First-principles data

With r2SCAN with HSE06 band edges, we obtain for the point defect Li_Mg in olivine-type magnesium thioaluminate a 300 K emission peak width (FWHM) for capture of a CBM electron by the 0 charge state of 0.50 eV.
With r2SCAN, we obtain for Ta₄AuZnC₂ (P6̄m2) a main component Vzz of the EFG tensor at Zn of -8.62 ×10²¹ V/m², an EFG asymmetry parameter η at the Zn site of 0.00, an absolute value of the nuclear quadrupole coupling constant of zinc of 25.4 MHz, a highest pure quadrupole resonance frequency of zinc of 7.63 MHz and an EFG asymmetry parameter η at the C site of 0.00.
With rVV10, we obtain for B1 cerium mononitride a V/N of 16.7 Å³/atom. As measured, CeN (Fm-3m) has a volume of 15.73 Å³/atom (diffraction).
Calculations on Ca₂SnI₆ (R3̄m) with r2SCAN yield a conduction-band effective mass of 0.41 mₑ.
Calculations on titanium dibromide (R3m) with optB88-vdW yield a lowest Γ-point phonon frequency excluding acoustic modes (imaginary reported as negative) of 117.7 cm⁻¹.
Calculations on reidite (zirconium orthosilicate) with HSE06+BSE yield a ground-state direct-exciton binding energy of 0.786 eV, an E_opt (first bright exciton) of 5.358 eV and a refractive index n at 589 nm with electron-hole interaction of 2.114. In experiments on ZrSiO4 (zircon, I41/amd), the refractive index is 1.926 (at 589 nm, natural mineral).
With r2SCAN, we obtain for BiMg₂ZrO₆ (R3) a total spin magnetization with SOC of 1.00 μB per formula unit.
With r2SCAN+rVV10, we obtain for ThPuCl6 (R-3) an E_hull of 103 meV/atom, a cohesive energy of 4.65 eV/atom, a crystal density of 4.68 g/cm³ and a formation enthalpy with spin-orbit coupling of -2.366 eV/atom.